Compound	Symmetry	System	Method	Remark	Result	experiment
AgO5PSn	C2/c	C-on-O substitution, 8f position, fractional coordinates 0.18, 0.42, 0.9, with the compound's decomposition products as reservoirs	r²SCAN with HSE06 band edges	-	formation energy (EF = Eg/2) 8.38 eV	-
C10H10Br2O6	Cc	-	r²SCAN+rVV10	-	effective hole mass parallel to b 1.7 m_0; mh* (10° from c) 36 m_0	-
CuMg4Ni	P4/mcc	-	DFT (r2SCAN)	-	volume per atom 17.3 Å³/atom	-
Mn2ScSn2	I4/mmm	-	DFT (r2SCAN)	-	modulus of the Mn atomic spin moment with SO coupling 3.91 μ_B; total spin moment (SOC included) 7.63 μB per formula unit	-
Cu3VSe4(110) [P-43m]/ZnAl2O4(110) [Fd-3m] stack	-	-	r²SCAN+rVV10	-	shortest film–substrate distance 2.03 Å	-
Co4TiW	F-43m	-	DFT (r2SCAN)	-	saturation magnetic polarisation Js 1.06 T; spin polarisation at the Fermi level -23 %	-
La4P3	I-43d	-	r²SCAN+rVV10	-	density of states at the Fermi energy 1.02 per eV per atom	-
Pd4Si2Y	P42/mnm	-	DFT (r2SCAN)	-	unscreened Drude plasma frequency ħω_p 4.16 eV; lowest of the three principal unscreened plasma energies 3.86 eV; lowest plasmon frequency 15.72 eV; localized surface plasmon resonance quality factor −ε1/ε2 at 633 nm 0.56; percentage of solar radiation absorbed by an opaque slab 38 %; luminous transmittance of a 10 nm thick film 34 %	-
Sr3Pd7Ga2	R-3m	-	DFT (r2SCAN)	-	plasma energy 3.32 eV; √⟨v_F²⟩ 5.01 ×10⁵ m/s; figure of merit ρ0λ 23.6 ×10⁻¹⁶ Ω m²; smallest intraband plasma frequency 2.65 eV; ħω_p (max) 4.37 eV; ρ × λ (best axis) 14.7 ×10⁻¹⁶ Ω m²	-
GaNiTi	P63/mmc	-	DFT (r2SCAN)	-	mean Bader basin volume V_Bader of Ti 10.4 Å^3; mean Bader basin volume V_Bader of Ni 14.9 Å^3; mean Bader basin volume V_Bader of Ga 15.4 Å^3	-
CoZn5	Cmmm	-	DFT (r2SCAN)	-	elastic stiffness constant C44 58.8 GPa; elastic stiffness constant C55 84.3 GPa; elastic stiffness constant C66 61.8 GPa	-
Fe3TiV2(PO4)6	P1	-	hybrid DFT (HSE06)	-	max abs(m) in Fe atomic spheres 4.02 μ_B; max abs(m) in V atomic spheres 2.25 μ_B	-
Cs4MgCl6	R-3c	-	r²SCAN+rVV10	-	theoretical lowest direct bandgap 5.24 eV	-
Au5Co4	I4/mmm	-	DFT (r2SCAN)	-	elastic shear modulus 40 GPa; elastic modulus (E) 110 GPa	-
Ga4IrLa2Pt3	P-4m2	-	DFT (r2SCAN)	-	worst-axis resistivity scaling figure of merit ρ0 × λ 26.7 ×10⁻¹⁶ Ω m²	-
1T-titanium(IV) sulfide	-	-	HSE06+D3(BJ)	-	volume per atom 17.9 Å³/atom	volume 18.96 Å³/atom (diffraction)
AuCaPdSn2	P4/nmm	-	DFT (r2SCAN)	-	formation energy per atom -0.60 eV atom⁻¹	-
Se2Te	C2	2D sheet, 2-layer-thick film	DFT (LDA)	-	surface ionization potential 5.47 eV	-
Ca2GeN4Si	I-4	-	r²SCAN shifted to the HSE06 gap	-	RI (long-wavelength limit) 2.16; high-frequency dielectric constant 4.66; refractive index at 589 nm 2.21; static electronic birefringence 0.054; double refraction for 589 nm light 0.052; reciprocal dispersive power 30	-
Rh(111) on BeO(10−10) (wurtzite structure)	-	-	r²SCAN+rVV10	this method failed a lab check: a work of adhesion's change between two substrates	ideal work of separation 0.870 J m⁻²; work of adhesion (lesser of the work of separation and twice the metal surface energy) 0.870 J m⁻²; contact angle (CA) 132 degrees	-
a-Se0.69As0.31	-	-	r²SCAN+rVV10	a learned potential made the glass	high-frequency dielectric constant ε∞ 8.29; static relative permittivity 11.7	-
ordered Hg0.75Zn0.25S	I-42m	temperature: 600, bands: hse06, carriers: electrons, doping: 19	perturbation theory (r²SCAN)	-	high-frequency dielectric constant used as input to AMSET 8.8	-
Ni8Zn	I4/mmm	+2% uniaxial strain along [110], other dimensions held	DFT-PBEsol	-	mean NN distance 2.448 Å; minimum distance from Ni to its nearest neighbors 2.429 Å; distance from Ni to its farthest first-shell neighbor 2.528 Å	-
CeGa3Pt	I4mm	-	DFT (r2SCAN)	-	worst-axis resistivity scaling figure of merit ρ0 × λ 21.5 ×10⁻¹⁶ Ω m²	-